DFT results

With r²SCAN, we obtain for ScHfCoZn (P4mm) (remark: metallic, and in good metals electrons carry most of the heat) a B/G ratio of 1.65, a longitudinal sound velocity of 4.79 km s⁻¹, a shear sound velocity of 2.77 km s⁻¹, an average sound velocity of 3.08 km s⁻¹, a Debye temp. of 356 K and a theoretical minimum κ_L of 0.87 W/m-K.

With r²SCAN, we obtain for Dy1 Ga2 Pd1 (Cmcm) a ħω_p of 4.45 eV, an RMS Fermi velocity of 6.08 ×10⁵ m/s, a ρ_0 × λ of 15.8 ×10⁻¹⁶ Ω m², a minimum plasma frequency of 4.38 eV, a largest principal plasma frequency of 4.56 eV and a resistivity × MFP along the best axis of 14.1 ×10⁻¹⁶ Ω m².

Calculations on Al1 Ba1 Pd1 (Pbcm) with r²SCAN yield a ħω_p of 2.74 eV, an RMS Fermi velocity of 3.99 ×10⁵ m/s, a ρ_0 × λ of 30.6 ×10⁻¹⁶ Ω m², a minimum plasma frequency of 1.55 eV, a largest principal plasma frequency of 3.72 eV and a resistivity × MFP along the best axis of 18.8 ×10⁻¹⁶ Ω m².

Calculations on sulvanite-type Cu3TaSe4 with r²SCAN yield a stiffness matrix element C11 of 80.0 GPa, a stiffness matrix element C12 of 16.5 GPa and a stiffness matrix element C44 of 20.3 GPa.

With r2SCAN with HSE06 band edges, we obtain for N at the O position in Bi2 O7 Si2 (C2/m) (8j site at (0.25, 0.15, 0.25)) (remark: further charges may be stable) a zero-phonon line for electron capture in charge state 0 of 2.49 eV, a reorganisation energy λ for electron capture by a centre of charge 0 of 1.11 eV, a ⟨ħω⟩ (e⁻ capture, initial q = 0) of 55 meV, a classical barrier height E_b for radiationless electron capture at defect charge 0 of 0.43 eV, an E_em (radiative e⁻ capture, initial charge 0) of 1.38 eV and an emission linewidth at 300 K for electron capture by the 0 charge state of 0.66 eV.

Calculations on Lu1 Na1 Te2 (R-3m) (in the unit cell of NaLaTe2) with PBEsol yield a calculated smallest valence-to-conduction band gap at the same k-point of 2.056 eV.

With r2SCAN+rVV10, we obtain for ordered InAs0.875P0.125 (F-43m) (at T = 300 K) a median free path ℓ of the phonons that carry heat of 560 nm, a median v_g (heat carriers) of 2.3 km s⁻¹ and a median phonon scattering time for heat-carrying modes of 290 ps.

With HSE06, we obtain for the (100) surface of KHBr2 (I4/mcm) (3.6 Å film) a calculated smallest valence-to-conduction band gap at the same k-point of 5.845 eV.

Calculations on Cs2 S2 Se1 Sn1 (C2/m) with r2SCAN + SOC yield a spin splitting ΔE_VB of 0.00 meV, a valence-band spin-splitting coefficient α of 0.00 eV Å, an energy separation of the spin-split conduction bands of 0.00 meV and a spin-splitting coefficient α_CB of 0.00 eV Å.

With r²SCAN, we obtain for ZnInGaSe2S2 (P1) an electron polaron coupling constant α of 0.570, an electron polaron binding energy of 18 meV, an electron polaron effective mass of 0.22 m_e, an α_h of 1.33, a polaronic binding energy of a hole of 42 meV and an effective LO phonon energy ħω_LO of 31 meV.

Calculations on Hf1 Se6 Zr2 (P-3m1) (at T = 300 K) with r2SCAN+rVV10 yield a frequency ω at which the normalized cumulative κ_L of 100 nm grains reaches 50% of 66 cm-1 and a frequency ω at which the normalized cumulative κ_L of 100 nm grains reaches 90% of 135 cm-1.

Calculations on S2 Sn1 (R-3m) (+0.8% biaxial strain parallel to (0001)) with r2SCAN+D3(BJ) yield a minimum optical phonon frequency ω_min at the Γ point (imaginary modes negative) of 23.43 cm-1.

Calculations on In1 La1 N3 Sc1 (P2/m) with r²SCAN yield a reciprocal of the direction-averaged inverse hole effective mass of 0.578 m_e.

With r2SCAN with HSE06 band edges, we obtain for Sr at the Cs position in Cs1 H1 O1 (Pnma) (defect formation energy minimized over growth conditions) a formation energy with the Fermi level at midgap of 0.26 eV.

Experiment gives In1 Ni2 (P63/mmc) a volume of 12.97 Å³/atom (diffraction). With PET-MAD-S 1.6 (machine-learned potential), we obtain for In1 Ni2 (Pnma) a cell volume per atom of 13.5 Å^3/atom.

Calculations on Sr2VMoO6 (I4/mmm) with r2SCAN+U yield a D_calc of 5.68 g/cm3.

Calculations on Cl1 H1 I2 K2 O6 (Pca21) with r²SCAN yield an effective mass of electrons along the crystallographic b axis of 0.82 m_e, a m_e* along a of 0.96 m_e and an electron effective mass along [001] of 1.7 m_e.

Calculations on Ge2 Pt6 Si1 (P-62m) with r²SCAN yield an E_f of -0.47 eV/atom.

With r²SCAN, we obtain for Cu1 Pt5 Zn4 (P4/mmm) a ħω_p of 7.16 eV, an RMS Fermi velocity of 10.5 ×10⁵ m/s, a ρ_0 × λ of 10.5 ×10⁻¹⁶ Ω m², a minimum plasma frequency of 6.91 eV, a largest principal plasma frequency of 7.64 eV and a resistivity × MFP along the best axis of 10.3 ×10⁻¹⁶ Ω m².

With r²SCAN, we obtain for half-Heusler ErPtSb (at T = 600 K) a frequency ω at which the normalized cumulative κ_L of 100 nm grains reaches 50% of 65 cm-1 and a frequency ω at which the normalized cumulative κ_L of 100 nm grains reaches 90% of 132 cm-1.

With r²SCAN, we obtain for Be3 Nb1 Rh4 (P4/mmm) a compression modulus of 228 GPa.

With r2SCAN+rVV10, we obtain for P42/nmc ZrO2(001) on P4/nmm LaCuOS(001) a work of separation of 0.81 J m⁻², a minimum atom–atom distance between film and substrate of 1.96 Å and an interfacial dipole shift of -0.45 eV.

With r2SCAN+rVV10, we obtain for Ba1 Br4 Na2 (Cmcm) an electron DOS effective mass of 0.70 m_e, a CB effective density of states at 300 K of 1.5e+19 per cm³, a splitting between the lowest and second-lowest conduction bands of 0.16 eV, a hole effective mass of 2.4 m_e, a density-of-states mass m_d* for holes of 2.5 m_e and an effective valence band density of states (300 K) of 9.7e+19 per cm³.

Calculations on Au1 C8 Pt1 Sr2 (P-6m2) with r²SCAN yield a Wulff area fraction of the main facet family of 66 %, a flatness of the Wulff construction of 5.98, an elongation of the Wulff shape of 1, a particle sphericity from the Wulff construction of 0.59 and an E_f of a 5 nm nanoparticle of -0.140 eV/atom.